orthorhombic Zn2Ga5Sn intermetallic in Immm, #71
functional: r2SCAN
states at Fermi level with spin-orbit coupling: 0.35 per eV per atom

tetragonal C14H12O8Zn2 in I41/a, #88
functional: r2SCAN+rVV10
energy above hull: 132 meV/atom
cohesive energy: 5.09 eV/atom
density: 2.21 g/cm³

tetragonal manganese sulfide (MnS) in I-4m2, #119
functional: HSE06
largest spin moment on one atom: 4.444 μB
measured: MnS (α, Fm-3m): ordered moment = 5 μB (for Mn, 4.2 K)

trigonal Te in P3121, #152
functional: HSE06
lowest optical phonon at the zone centre (negative if imaginary): 82.92 cm⁻¹

monoclinic indium gallium zinc oxide (InGaZnO4) in P2/m, #10, vacancy on the zinc sublattice, ordered alloy phase
functional: r2SCAN
metastable transition level above valence band (-1/-2): 0.51 eV

orthorhombic Ta3Pb intermetallic in Cmmm, #65
functional: HSE06
remark: doubtful
density of states within about 0.4 eV of the Fermi level: 0.594 states/eV per atom

rhombohedral ordered AlAs0.8Sb0.2 in R3m, #160
functional: PET-OMAD-S (machine-learned potential)
lowest optical phonon at the zone centre (negative if imaginary): 42.57 cm⁻¹

trigonal Ca3Mg2As2Te2 in P-3m1, #164
functional: r2SCAN+rVV10
shear modulus: 34 GPa
Young's modulus: 82 GPa

monoclinic yttrium indium neptunium telluride (YIn3Np2Te6) in C2/m, #12
functional: r2SCAN+rVV10
formation energy: -1.0 eV/atom

monoclinic zinc chromium fluoride (ZnCrF5) in C2/c, #15
functional: r2SCAN+U
bulk modulus: 64 GPa

cubic Mn2CoAl intermetallic in F-43m, #216, under uniaxial strain of +0.5% in the [001] direction
functional: MACE-MPA-0 (machine-learned potential)
lowest optical phonon at the zone centre (negative if imaginary): 164.9 cm⁻¹

tetragonal hafnium vanadium germanide (HfVGe) in P4/nmm, #129
functional: r2SCAN
mean on site force constant (Hf): 193 N/m
mean on site force constant (V): 187 N/m
mean on site force constant (Ge): 205 N/m

monoclinic calcium yttrium telluride (CaY2Te4) in P2/m, #10, evaluated at temperature T = 600 K
functional: r2SCAN+rVV10
frequency below which heat is carried (50%): 46 cm-1
frequency below which heat is carried (90%): 112 cm-1

Bi2Sb4Se3Te6 in Cm
functional: HSE12s
calculated band gap: 0.4 eV

tetragonal PrCr2Si2C in P4/mmm, #123
functional: r2SCAN
states at the Fermi level: 0.43 per eV per atom

monoclinic As2O3 in P21, #4
functional: r2SCAN+D4
remark: without LO-TO splitting
highest zone-center phonon: 833 cm-1
measured: As2O3 (P21/c): highest zone-centre phonon = 814 cm⁻¹ (Raman)

half-Heusler TiRhSb
functional: r2SCAN + spin-orbit coupling
remark: The undoped crystal's own electrons and holes change the coefficient by 10 μV/K or more up to 10¹⁹ per cm³ at 900 K, and the second set's often at heavier doping and lower temperature too. Those values hang on the gap, and on giving electrons and holes the same relaxation time
undoped conductivity over relaxation time (600 K): 0.0018 ×10¹⁸ per Ω m s
undoped conductivity over relaxation time (900 K): 0.065 ×10¹⁸ per Ω m s

tetragonal strontium palladium indium arsenide (Sr2Pd3InAs4) in P-4m2, #115
functional: r2SCAN
mean Bader charge (Sr): 1.44 e
mean Bader charge (Pd): -0.44 e
mean Bader charge (In): 0.60 e
mean Bader charge (As): -0.54 e

MnPt0.5Ir0.5 in P4/mmm, #123, random substitutional alloy
functional: r2SCAN
mean sizes of spin moments in atomic spheres (Mn): 3.77 μB

rhombohedral magnesium scandium tin oxide (MgSc2SnO6) in R3, #146
functional: AM05
calculated band gap: 3.9 eV

orthorhombic scandium palladium carbide (Sc3PdC4) in Immm, #71
functional: r2SCAN
unscreened plasma energy of free electrons: 2.89 eV
least unscreened plasma energy over polarisations: 1.84 eV
lowest plasmon: 12.63 eV
plasmonic quality −ε1/ε2 at 633 nm: 0.17
sunlight absorbed by an opaque piece: 52 %
daylight through a 10 nm film: 43 %

orthorhombic MgAg2GeSe4 in Ama2, #40
functional: revTPSS
remark: doubtful: it includes the strain energy of another functional's geometry
energy relative to the I-42m order: 89.62 meV/atom

hexagonal titanium copper indium nitride (Ti4CuInN2) in P-6m2, #187
functional: r2SCAN
absorption of a small sphere in water (400 to 700 nm): 14 μm²/μm³
absorption of a small sphere in water (700 to 1350 nm): 5.4 μm²/μm³

monoclinic strontium lanthanum oxide (Sr3La4O9) in Cc, #9, hole carriers
functional: r2SCAN + spin-orbit coupling
Seebeck coefficient at 900 K (doping 1e+18 per cm³): 819 μV/K
Seebeck coefficient at 900 K (doping 1e+19 per cm³): 621 μV/K
Seebeck coefficient at 900 K (doping 1e+20 per cm³): 423 μV/K
Seebeck coefficient at 900 K (doping 1e+21 per cm³): 228 μV/K